Simulation summary

Q: What does r2SCAN meta-GGA give for LaAlMoO6 in #149?
A: The bulk modulus is 150 GPa.

Q: What does r2SCAN meta-GGA give for SrLaGa3O7 in #35?
A: The bulk modulus is 108 GPa.

Task: estimate the BLYP result for YAlO2S in #99.
Answer: bulk modulus 110 GPa

Q: What does r²SCAN+rVV10 give for Cs2KPaSe4 in P2/m?
A: The bulk modulus is 27 GPa.

Task: estimate the r²SCAN+rVV10 result for AlSbSe4 in #12.
Answer: bulk modulus 33 GPa

Q: What does r2SCAN meta-GGA give for lanthanum orthoantimonate in #15?
A: The bulk modulus is 135 GPa.

Q: What does r2SCAN meta-GGA give for Rb2NaZnF6 in Fm-3m?
A: The bulk modulus is 48 GPa.

Q: What does r2SCAN meta-GGA give for Sr2Fe3O3Se2 in #55?
A: The bulk modulus is 84 GPa.

Task: estimate the DFT (PBEsol) result for Mg2ScNbO6 in #12.
Answer: bulk modulus 179 GPa

Q: What does r2SCAN meta-GGA give for Ba2Ga3Sn in Pmm2?
A: The bulk modulus is 42 GPa.

Task: estimate the r²SCAN+rVV10 result for MoSb2O6 in #42.
Answer: bulk modulus 52 GPa

Task: estimate the PET-OMAD-S (machine-learned potential) result for Tl2PBi in #122.
Answer: bulk modulus 38 GPa

Task: estimate the HSEsol result for chalcopyrite cadmium silicon phosphide.
Answer: bulk modulus 89 GPa
As measured, CdSiP2 (I-42d) has a bulk modulus of 97 GPa (chalcopyrite).

Task: estimate the DFT-LDA result for Ti2NiAu in #99.
Answer: bulk modulus 186 GPa

Task: estimate the r2SCAN meta-GGA result for americium in #194.
Answer: bulk modulus 23 GPa
In the lab, Am (P63/mmc) shows a bulk modulus of 30 GPa.

Task: estimate the r2SCAN meta-GGA result for FeCo4Ga in #12.
Answer: bulk modulus 181 GPa